Computed values

At the first-order quasi-harmonic phonons in HSE06 (with r²SCAN's k-mesh correction) level, AlO₄Sb in Cmmm shows an αL (directional avg., 300 K, HSE06) of 4.5 ×10⁻⁶ K⁻¹, a mean linear thermal expansion coefficient from 300 to 1000 K calculated with HSE06 of 6.1 ×10⁻⁶ K⁻¹, a HSE06 Grüneisen parameter γ at 300 K of 1.03, a HSE06 thermal pressure coefficient at 300 K of 2.85 MPa/K, a KR (300 K, HSE06) of 209.8 GPa and a constant-pressure heat capacity Cp at 300 K (HSE06) of 102.0 J/(mol K).

According to first-order quasi-harmonic phonons in HSE06 (with r²SCAN's k-mesh correction), Ga4SbSi3P3N12 in P-43n has an αL (directional avg., 300 K, HSE06) of 2.0 ×10⁻⁶ K⁻¹, a mean linear thermal expansion coefficient from 300 to 1000 K calculated with HSE06 of 3.3 ×10⁻⁶ K⁻¹, a HSE06 Grüneisen parameter γ at 300 K of 0.54, a HSE06 thermal pressure coefficient at 300 K of 1.05 MPa/K, a KR (300 K, HSE06) of 173.8 GPa and a constant-pressure heat capacity Cp at 300 K (HSE06) of 345 J/(mol K).

According to first-order quasi-harmonic phonons in HSE06 (with r²SCAN's k-mesh correction), CaO₆Pt₃ in Cmmm has an αL (directional avg., 300 K, HSE06) of 4.7 ×10⁻⁶ K⁻¹, a mean linear thermal expansion coefficient from 300 to 1000 K calculated with HSE06 of 6.1 ×10⁻⁶ K⁻¹, a HSE06 Grüneisen parameter γ at 300 K of 1.18, a HSE06 thermal pressure coefficient at 300 K of 3.00 MPa/K, a KR (300 K, HSE06) of 210.2 GPa and a constant-pressure heat capacity Cp at 300 K (HSE06) of 181 J/(mol K).

At the first-order quasi-harmonic phonons in HSE06 (with r²SCAN's k-mesh correction) level, AlNbO3 in Pmn21 shows an αL (directional avg., 300 K, HSE06) of 2.7 ×10⁻⁶ K⁻¹, a mean linear thermal expansion coefficient from 300 to 1000 K calculated with HSE06 of 4.2 ×10⁻⁶ K⁻¹, a HSE06 Grüneisen parameter γ at 300 K of 0.45, a HSE06 thermal pressure coefficient at 300 K of 1.16 MPa/K, a KR (300 K, HSE06) of 144.9 GPa and a constant-pressure heat capacity Cp at 300 K (HSE06) of 84.5 J/(mol K).

According to first-order quasi-harmonic phonons in HSE06 (with r²SCAN's k-mesh correction), ordered Mg₀.₈Cd₀.₂S in I4/m has an αL (directional avg., 300 K, HSE06) of 16.5 ×10⁻⁶ K⁻¹, a mean linear thermal expansion coefficient from 300 to 1000 K calculated with HSE06 of 17.5 ×10⁻⁶ K⁻¹, a HSE06 Grüneisen parameter γ at 300 K of 1.86, a HSE06 thermal pressure coefficient at 300 K of 3.87 MPa/K, a KR (300 K, HSE06) of 75.5 GPa and a constant-pressure heat capacity Cp at 300 K (HSE06) of 47.0 J/(mol K).

At the first-order quasi-harmonic phonons in HSE06 (with r²SCAN's k-mesh correction) level, B2 AlNi in Pm-3m shows an αL (directional avg., 300 K, HSE06) of 12.3 ×10⁻⁶ K⁻¹, a mean linear thermal expansion coefficient from 300 to 1000 K calculated with HSE06 of 13.3 ×10⁻⁶ K⁻¹, a HSE06 Grüneisen parameter γ at 300 K of 1.95, a HSE06 thermal pressure coefficient at 300 K of 6.16 MPa/K, a KR (300 K, HSE06) of 162.5 GPa and a constant-pressure heat capacity Cp at 300 K (HSE06) of 46.0 J/(mol K). Experimentally, it has a linear thermal expansion coefficient of 15.1 10⁻⁶/K (B2 (CsCl type)), a bulk modulus of 158 GPa and a heat capacity of 10.984 cal/(mol K) (298 K).

At the first-order quasi-harmonic phonons in HSE06 (with r²SCAN's k-mesh correction) level, delafossite AlCuO₂ in R-3m shows an αL (directional avg., 300 K, HSE06) of 6.4 ×10⁻⁶ K⁻¹, a mean linear thermal expansion coefficient from 300 to 1000 K calculated with HSE06 of 8.4 ×10⁻⁶ K⁻¹, a HSE06 Grüneisen parameter γ at 300 K of 1.13, a HSE06 thermal pressure coefficient at 300 K of 3.30 MPa/K, a KR (300 K, HSE06) of 169.6 GPa and a constant-pressure heat capacity Cp at 300 K (HSE06) of 71.2 J/(mol K). As measured, it has a linear thermal expansion coefficient of 11 10⁻⁶/K (delafossite, along a) and a bulk modulus of 200 GPa (high-pressure X-ray diffraction).

According to first-order quasi-harmonic phonons in HSE06 (with r²SCAN's k-mesh correction), Ca₃O₇Sn₂ in Cmc2₁ has an αL (directional avg., 300 K, HSE06) of 8.2 ×10⁻⁶ K⁻¹, a mean linear thermal expansion coefficient from 300 to 1000 K calculated with HSE06 of 9.6 ×10⁻⁶ K⁻¹, a HSE06 Grüneisen parameter γ at 300 K of 1.39, a HSE06 thermal pressure coefficient at 300 K of 3.50 MPa/K, a KR (300 K, HSE06) of 140.2 GPa and a constant-pressure heat capacity Cp at 300 K (HSE06) of 241 J/(mol K).

At the first-order quasi-harmonic phonons in HSE06 (with r²SCAN's k-mesh correction) level, As₂GeMg in I-42d shows an αL (directional avg., 300 K, HSE06) of 5.0 ×10⁻⁶ K⁻¹, a mean linear thermal expansion coefficient from 300 to 1000 K calculated with HSE06 of 5.7 ×10⁻⁶ K⁻¹, a HSE06 Grüneisen parameter γ at 300 K of 0.58, a HSE06 thermal pressure coefficient at 300 K of 0.89 MPa/K, a KR (300 K, HSE06) of 58.3 GPa and a constant-pressure heat capacity Cp at 300 K (HSE06) of 92.0 J/(mol K).

At the first-order quasi-harmonic phonons in HSE06 (with r²SCAN's k-mesh correction) level, AlWO4 in C2/m shows an αL (directional avg., 300 K, HSE06) of 4.0 ×10⁻⁶ K⁻¹, a mean linear thermal expansion coefficient from 300 to 1000 K calculated with HSE06 of 5.5 ×10⁻⁶ K⁻¹, a HSE06 Grüneisen parameter γ at 300 K of 1.08, a HSE06 thermal pressure coefficient at 300 K of 3.10 MPa/K, a KR (300 K, HSE06) of 255.9 GPa and a constant-pressure heat capacity Cp at 300 K (HSE06) of 103.2 J/(mol K).

At the first-order quasi-harmonic phonons in HSE06 (with r²SCAN's k-mesh correction) level, Cu₅Sn in F-43m shows an αL (directional avg., 300 K, HSE06) of 25.4 ×10⁻⁶ K⁻¹, a HSE06 Grüneisen parameter γ at 300 K of 2.79, a HSE06 thermal pressure coefficient at 300 K of 8.00 MPa/K, a KR (300 K, HSE06) of 96.1 GPa, a constant-pressure heat capacity Cp at 300 K (HSE06) of 154.8 J/(mol K) and a V(300 K) from first-order QHA with HSE06 of 14.23 Å3/atom.

At the first-order quasi-harmonic phonons in HSE06 (with r²SCAN's k-mesh correction) level, B₂O₆RhSc in R-3 shows an αL (directional avg., 300 K, HSE06) of 4.3 ×10⁻⁶ K⁻¹, a mean linear thermal expansion coefficient from 300 to 1000 K calculated with HSE06 of 5.7 ×10⁻⁶ K⁻¹, a HSE06 Grüneisen parameter γ at 300 K of 0.92, a HSE06 thermal pressure coefficient at 300 K of 2.41 MPa/K, a KR (300 K, HSE06) of 187.3 GPa and a constant-pressure heat capacity Cp at 300 K (HSE06) of 151 J/(mol K).